We ran DFT (PBE) on Ga1 Ir2 Li4 Pb1 (space group I-42d) and found that its atomic volume is 15 Å3/atom.
When Rh1 Sc1 (space group R-3m) is calculated with rSCAN, the atomic volume is 17 Å3/atom. Experiment gives Rh1 Sc1 (Pm-3m) a volume of 16.45 Å³/atom (diffraction).
When Be3 Ir3 Os1 Pt1 (space group P4mm) is calculated with BEEF-vdW, the atomic volume is 12 Å3/atom.
We ran rev-vdW-DF2 on As2 S1 Sn1 (space group Pmn2_1) and found that its atomic volume is 24 Å3/atom.
We ran DFT (PBE) on IrSn2 (space group Fm-3m) and found that its atomic volume is 23 Å3/atom. Experimentally, it has a volume of 21.22 Å³/atom (diffraction).
When ZrO2 (space group P42/nmc) (+2% uniaxial strain along [110]) is calculated with PET-OMat-S (machine-learned potential), the atomic volume is 12 Å3/atom. As measured, unstrained ZrO2 (P42/nmc) has a volume of 11.13 Å³/atom (diffraction).
When B1 Be1 Ni1 (space group Pnma) (without spin polarization) is calculated with DFT (r2SCAN), the atomic volume is 8 Å3/atom.
We ran r²SCAN+D4 on As1 Ge1 Se1 (space group Cmc2_1) and found that its atomic volume is 28 Å3/atom. As measured, As1 Ge1 Se1 (Pnna) has a volume of 24.94 Å³/atom (diffraction).
When anatase TiO2 ((001)-plane biaxial strain: +1%) is calculated with Buckingham (force field), the atomic volume is 11 Å3/atom. As measured, unstrained TiO2 (I41/amd) has a volume of 11.17 Å³/atom (diffraction).
When Ba2 Hg1 O6 W1 (space group R-3) is calculated with DFT (r2SCAN), the atomic volume is 15 Å3/atom.